First-principles data

Compound; Symmetry; Theory; Volume per atom [Å³ per atom]; experiment
zinc-blende CdSe; F-43m; HSE06+D3; 27.7; CdSe (P63mc): volume = 28.05 Å³/atom (diffraction)